Ag₂F₃O (P-1, No. 2) by HSE06 -> electronic permittivity 4.32, refractive index 2.08, birefringence 0.599, reflectance below the gap 0.123, electronic polarisability 10.3 Å³ per formula unit
MnO₂Zn (Pna2₁, No. 33) by HSE06 -> electronic permittivity 3.84, refractive index 1.96, birefringence 0.016, reflectance below the gap 0.105, electronic polarisability 5.84 Å³ per formula unit
α-O₇Si₂Y₂ by r2SCAN -> electronic permittivity 3.29, ionic permittivity 9.62, refractive index 1.81, birefringence 0.035, reflectance below the gap 0.083, electronic polarisability 13.6 Å³ per formula unit [lab value: O7Si2Y2 (phase not stated): refractive index = 1.738 (at 589 nm, middle principal value)]
As₂H₃LiO₇ (C2/m, No. 12) by r2SCAN -> electronic permittivity 2.73, ionic permittivity 3.28, refractive index 1.65, birefringence 0.050, reflectance below the gap 0.060, electronic polarisability 11.6 Å³ per formula unit
AlHO₅S (C2/c, No. 15) by HSE06 -> electronic permittivity 2.55, refractive index 1.60, birefringence 0.031, reflectance below the gap 0.053, electronic polarisability 6.24 Å³ per formula unit
ZnIn2Se4 (P-42m) by r2SCAN and r2SCAN+rVV10 -> electronic permittivity 6.90, ionic permittivity 3.60, refractive index 2.63, birefringence 0.006, reflectance below the gap 0.201, electronic polarisability 29.7 Å³ per formula unit [lab value: ZnIn2Se4 (I-4): electronic permittivity = 6.84 (film, nanostructure, transmittance and reflectance)]
GeS (P4/nmm, No. 129) by HSE06 -> electronic permittivity 18.9, refractive index 4.34, birefringence 1.565, reflectance below the gap 0.391, electronic polarisability 8.45 Å³ per formula unit [lab value: GeS (Pnma): electronic permittivity = 14.8 (along c), refractive index = 3.48 (at 589 nm)]
Sr3Bi2Se6 (R-3m) by r2SCAN and r2SCAN+rVV10 -> electronic permittivity 8.28, ionic permittivity 20.2, refractive index 2.88, birefringence 0.504, reflectance below the gap 0.234, electronic polarisability 55.4 Å³ per formula unit
BCaO₄Y (Pnma, No. 62) by r2SCAN -> electronic permittivity 3.14, ionic permittivity 6.97, refractive index 1.77, birefringence 0.046, reflectance below the gap 0.077, electronic polarisability 8.91 Å³ per formula unit
MgMnO₆Si₂ (C2/c, No. 15) by r2SCAN+U and HSE06 -> electronic permittivity 2.79, ionic permittivity 4.49, refractive index 1.67, birefringence 0.008, reflectance below the gap 0.063, electronic polarisability 10.2 Å³ per formula unit [lab value: MgMnO6Si2 (kanoite, P21/c): refractive index = 1.717 (at 589 nm, middle principal value, natural, Mn1.02Mg0.88Fe0.10)]
AlFeO₃ (R-3, No. 148) by r2SCAN+U and HSE06 -> electronic permittivity 4.33, ionic permittivity 10.2, refractive index 2.08, birefringence 0.058, reflectance below the gap 0.123, electronic polarisability 5.89 Å³ per formula unit
vaterite-type BO₃Y (C2/c, No. 15) by r2SCAN -> electronic permittivity 3.35, ionic permittivity 8.13, refractive index 1.83, birefringence 0.016, reflectance below the gap 0.086, electronic polarisability 5.71 Å³ per formula unit
Gd₄Mo₄O₁₁ (Pbam, No. 55) by PBEsol+U, on the structure from r2SCAN -> electronic permittivity 8.56
Cu₄Se₄Ti (I-42m, No. 121) by r2SCAN -> electronic permittivity 9.78, ionic permittivity 0.92, refractive index 3.13, birefringence 0.035, reflectance below the gap 0.266, electronic polarisability 31.6 Å³ per formula unit
olivine-type LiO₄ScSi by HSE06 -> electronic permittivity 3.08, refractive index 1.75, birefringence 0.041, reflectance below the gap 0.075, electronic polarisability 7.30 Å³ per formula unit
AgF₄Rh (C2/c, No. 15) by r2SCAN -> electronic permittivity 3.61, ionic permittivity 3.09, refractive index 1.90, birefringence 0.226, reflectance below the gap 0.096, electronic polarisability 9.57 Å³ per formula unit